DFT results

Formula  Space group  System  Functional  Remark  Result  expt.
monoclinic K3Al2As3  P21/m, No. 11  point defect Mn_{Al}  r²SCAN+rVV10 with HSE06 band edges  -  free-to-bound emission linewidth at 300 K (electron capture in charge state 0) 0.32 eV  -
WFe4Pt  F-43m  -  r²SCAN + SOC  -  spin magnetisation 1.33 T  -
rhombohedral Y2Se3 (diyttrium triselenide)  R-3, No. 148  -  HSE06  doubtful: it includes the strain energy of another functional's geometry  E_f -2.16 eV per atom  -
monoclinic Pd2Au2Zn  C2/m, No. 12  -  r²SCAN  -  Pd 4d contribution to N(EF) in states per eV per Pd atom 0.28; Au 5d contribution to N(EF) in states per eV per Au atom 0.085; Zn 3d contribution to N(EF) in states per eV per Zn atom 0.005  -
orthorhombic ScNiSn3  Cmmm, No. 65  -  r²SCAN  -  Sc 3d contribution to N(EF) in states per eV per Sc atom 0.74; Ni 3d contribution to N(EF) in states per eV per Ni atom 0.26; Sn 5s contribution to N(EF) in states per eV per Sn atom 0.023; Sn 5p contribution to N(EF) in states per eV per Sn atom 0.15  -
ZnSbN  Cm  (001) surface, ending in Sb over Zn, Zn, Sb and N  r²SCAN+rVV10  -  work function Φ 4.73 eV  -
Fm-3m LuS(100) on Fm-3m NaCl(100)  -  -  r²SCAN+rVV10  this method failed a lab check: work of separation  work of separation 0.891 J/m^2  -
orthorhombic Na2TlBi  Pmmn, No. 59  -  r²SCAN+rVV10  -  crystal density 6.93 g/cc; signed distance to the hull of all other phases (positive above) -28 meV atom⁻¹; E_coh 2.16 eV per atom  -
cubic V2W  Fd-3m, No. 227  -  r²SCAN  -  mean atomic volume 14.1 A^3/atom  -
orthorhombic Sr6Pd2In  Immm, No. 71  -  r²SCAN  -  mean atomic volume 35.6 A^3/atom  -
orthorhombic RbK2AgO2  Pnnm, No. 58  -  r²SCAN  -  energy above the hull (EAH) 5 meV atom⁻¹; E_coh 2.88 eV per atom; crystal density 3.60 g/cc  -
tetragonal SrMnGe  P4/nmm, No. 129  -  r²SCAN+rVV10  -  energy above the hull (EAH) 0.0 meV atom⁻¹; E_coh 3.74 eV per atom; crystal density 5.02 g/cc  -
CsNiCl3-type cesium cadmium tribromide  -  point defect Pr_{Cd}  HSE06  further charges may be stable; 4f levels left out  trap level Et − Ev (+1/-1) 3.30 eV; trap depth Ec − Et (+1/-1) 0.82 eV  -
amorphous Hf-Sc-Si-O-N (cation ratio Hf:Sc:Si = 56:33:11, N/(N+O) = 0.5)  -  -  r²SCAN+rVV10  a learned potential made the glass  dielectric constant (electronic part) 5.51; static relative permittivity 22.5  -
orthorhombic Fe2Pd3  Cmcm, No. 63  -  r²SCAN  -  slope of ln(magnetic moment) vs. ln(volume) 0.24; B 170 GPa  -
tetragonal ZrCuP  I4/mmm, No. 139  -  r²SCAN  -  C_abs/V of a small sphere in water (400–700 nm) 14 μm²/μm³; C_abs/V of a small sphere in water (700–1350 nm) 7.2 μm²/μm³  -
monoclinic CuCrO2 (copper(I) chromite)  C2/m, No. 12  -  HSE06  -  theoretical lowest direct bandgap 3.50 eV  CuCrO2 (R-3m): smallest direct gap 3.24 eV (powder, 295 K, diffuse reflectance)
hexagonal Sc3RuGa2Zn3  P-62m, No. 189  -  LDA  -  D(E) averaged from about 0.4 eV below to about 0.4 eV above EF 0.799 states/eV per atom  -
orthorhombic SrAgZn  Pnma, No. 62  -  r²SCAN  -  shortest Ag–Zn distance 2.74 Å; shortest Sr–Ag distance 3.26 Å  -
CaRhAsF  P4/nmm  -  HSE06  doubtful: it includes the strain energy of another functional's geometry  E_f -2.10 eV per atom  -
tetragonal SrAu2O4  I41/a, No. 88  point defect Co_{Sr}, in equilibrium with the host's decomposition products  r²SCAN with HSE06 band edges  -  formation energy for EF in the middle of the band gap 3.81 eV  -
rhombohedral YPd4Ga2Al  R-3m, No. 166  -  r²SCAN  -  shortest Pd–Al distance 2.45 Å; shortest Pd–Ga distance 2.52 Å; shortest Y–Pd distance 3.02 Å  -
hexagonal Zr6ZnSb2  P-62m, No. 189  -  r²SCAN  -  shortest Zr–Zn distance 2.69 Å; shortest Zr–Sb distance 2.97 Å  -
orthorhombic MgHfO3 (magnesium hafnate)  Cmcm, No. 63  -  LDA  -  average electron effective mass 0.75 m_e  -